Calculated properties

r²SCAN+rVV10 run on C15H13BrN2 (P-1) finished: m_e* (10° from [001]) = 1.2 m_0, m_e* (26° from [01−1]) = 3.8 m_0, electron effective mass perpendicular to the bc plane = 49 m_0
r²SCAN run on chalcopyrite AgAlTe2 finished: incompressibility = 47 GPa
r²SCAN run on fingerite (Cu11V6O26), at 600 K finished: third-order force as a percentage of the second-order force for classical thermal displacements = 24, 100 × τ_4ph⁻¹/τ_total⁻¹ for heat-carrying modes = 23, coherence contribution to lattice thermal conductivity in percent = 57
r²SCAN run on Ca4MgPd5 (P4/mmm) finished: intensity reflection coefficient at 450 nm = 52 %, intensity reflection coefficient at 550 nm = 64 %, intensity reflection coefficient at 633 nm = 74 %, intensity reflection coefficient at 650 nm = 74 %
DFT-LDA run on Rb2AgAsF6 (Fm-3m) (remark: doubtful: it includes the strain energy of another functional's geometry) finished: ΔH_f = -2.28 eV atom⁻¹
HSE run on α-B (R-3m) finished: length of lattice vector a = 4.877 Å, unit-cell parameter c = 12.50 Å, mass density = 2.510 g cm⁻³, average distance from each atom to its closest neighbor = 1.717 Å, shortest bond length from B to its first coordination sphere = 1.665 Å, longest center-to-vertex distance in the B coordination polyhedron = 1.999 Å [experiment: a = 4.907, c = 12.566 Å (X-ray diffraction); B (β-rhombohedral, R-3m): density 2.3 g/cm³ (single crystal, X-ray density, X-ray diffraction)]
r²SCAN+rVV10 run on ReCl3 (R-3m) finished: first moment of the normalized rhenium partial phonon density of states = 180 cm^-1, first moment of the normalized chlorine partial phonon density of states = 217 cm^-1
r²SCAN+rVV10 run on TiAlN2(001) [rock salt (100)] on top of ScNbO4(110) finished: shortest interfacial contact distance = 1.86 Å, interface dipole Δ = -2.29 eV
GGA-PBEsol run on CoGe2 (P-62m) (remark: doubtful) finished: spin polarization near the Fermi level = -26.45 %
r²SCAN run on Zr2Pt2GaSb (I-42d), at 2 GPa finished: mean atomic volume = 20.5 Å3/atom
r²SCAN shifted to the HSE06 gap+SOC run on ordered Cs1.5Rb0.5Po (P-4m2) finished: theoretical absorption edge offset above E_g = 0.42 eV, optical absorption edge at 10 μm⁻¹ (direct transitions only) = 2.74 eV, α_direct at λ = 589 nm = 2.4 per μm, ideal PCE at 0.5 μm absorber thickness (direct transitions only) = 17.2 %
r²SCAN run on Pd3PtB (Immm) finished: Fermi-level density of states = 0.31 per eV per atom
r²SCAN+rVV10 run on HfSiO4(100) on top of ErNiSb(100) finished: separation work = 1.52 J/m^2, shortest interfacial contact distance = 2.20 Å, interface dipole Δ = 0.400 eV
r²SCAN+rVV10 with HSE06 band edges run on P21/m ZrS3(001) on Pbcn CaNb2O6(010) finished: ΔE_v (ZrS3 relative to CaNb2O6) = 1.59 eV, ΔE_c (ZrS3 relative to CaNb2O6) = -1.72 eV
r²SCAN+rVV10 run on single-layer GaTe/Au(111) finished: unrelaxed separation energy per unit area = 0.641 J/m^2, height of the monolayer above the substrate surface = 2.777 Å, contact work function = 5.117 eV, vacuum level change (sheet-covered minus bare surface) = -0.963 eV
r²SCAN run on film of Nb3Au2 on ZnO(10-10) finished: interfacial energy γ = 0.70 J/m^2
r²SCAN+SOC run on SrSn(PO4)2 (C2/c), electrons finished: (PF/τ)_max (300 K) = 3.3 ×10¹⁰ W/(m K² s), (PF/τ)_max (600 K) = 8.8 ×10¹⁰ W/(m K² s), (PF/τ)_max (900 K) = 15 ×10¹⁰ W/(m K² s)
HSE run on CsTl3In2Cl6 (C2/m) finished: theoretical VBM–CBM gap = 3.08 eV
r²SCAN+rVV10 run on C4H7N8NaO3 (P-1) finished: mean atomic volume = 9.4 Å3/atom [experiment: volume 10.25 Å³/atom (298 K, diffraction)]
r²SCAN with HSE06 band edges run on ordered Hf0.75Zr0.25O2 (P-1), V_Hf, site 2i at 0.22 0.21 0.48 (remark: further charges may be stable) finished: ZPL of the conduction-band-to-defect transition (initial charge state -3) = 3.56 eV, structural relaxation energy after a defect of charge -3 captures an electron = 1.47 eV, mean phonon energy E_ph for capture of an electron by the -3 charge state = 57 meV, lower-bound Huang-Rhys factor for capture of an electron by the defect with charge -3 = 25.9, classical barrier height E_b for radiationless electron capture at defect charge -3 = 0.75 eV, luminescence band maximum for radiative capture of an electron by the defect with charge -3 = 2.09 eV
r²SCAN run on fischesserite (Ag3AuSe2) finished: CBM shift per unit temperature at 300 K excluding lattice expansion = -0.08 meV/K, zero-point renormalization of the conduction band minimum at fixed lattice parameters = -12 meV, conduction band edge shift at 300 K (fixed lattice) = -32 meV
r²SCAN+rVV10 run on Re2O7 (P2_12_12_1) finished: ΔH_f = -1.65 eV atom⁻¹ [experiment: formation enthalpy -1241 kJ/mol]
r²SCAN+U run on Ac2BiNiO6 (C2/m) finished: electron occupation of the 6s subshell per bismuth atom = 1.4, centroid of the occupied Bi 6s PDOS (E_F = 0) = -8.74 eV, electron occupation of the 6p subshell per bismuth atom = 1.2, centroid of the occupied Bi 6p PDOS (E_F = 0) = -5.13 eV, electron occupation of the 3d subshell per nickel atom = 8.2, centroid of the occupied Ni 3d PDOS (E_F = 0) = -3.36 eV
r²SCAN run on Sr4HfPbO8 (P2/m), +4.5% shear strain between [001] and [010] (remark: without LO-TO splitting) finished: maximum zone-center phonon frequency (no LO-TO splitting) = 630 cm^-1